First-principles data

| Formula | Space group | System | Functional | Volume [Å^3/atom] | measured |
|---|---|---|---|---|---|
| CdPtSi | Pnma, #62 | - | TM | 16 | - |
| Ba2Sn3O8 | C2/m | +0.75% biaxial strain in the (001) plane | HISS | 16 | - |
| PbTh(PO4)2 | P-1, #2 | - | r²SCAN | 13 | - |
| NiB | I41/amd, #141 | - | r²SCAN | 8 | NiB (Cmcm): volume 8.02 Å³/atom (diffraction) |